First-principles data

| Crystal | Space group | System | Functional | Result | measured |
|---|---|---|---|---|---|
| α-silicon nitride | P31c | applied [11-20]–[0001] shear of +4.5% | PBE | computed band gap 4.57 eV | unstrained Si3N4 (P31c): optical gap 5.6 eV (powder, diffuse reflectance edge) |
| Sc4Ru7SiAs5 | Amm2 | - | r²SCAN | density 8.11 g/cm³; energy above competing phases 27 meV/atom; cohesive energy 5.53 eV/atom; states at Fermi level 0.34 per eV per atom | - |
| Lu2NSeF | P3m1 | - | r²SCAN | density 9.02 g/cm³; energy above competing phases 104 meV/atom; cohesive energy 5.93 eV/atom | - |
| YSc3GaN5 | Cm | fixed YSc3InN5 cell | PBE | computed band gap 0.57 eV | - |
| BiVC2 | P3m1 | 2D slab, 1 layer thick | PBE+D3(BJ) | cleavage energy 0.65 J/m2 | - |
| cubic CsO4Cl | - | - | MACE-MPA-0 (machine-learned potential) | volume 22.1 Å³/atom | volume 21.01 Å³/atom (diffraction) |
| SnCuO2 | P4mm | 2D slab, 2-layer | PBE+D3(BJ) | cleavage energy 0.43 J/m2 | - |
| Cr3Ga | R-3m | - | HSE06 | computed band gap 0.00 eV | - |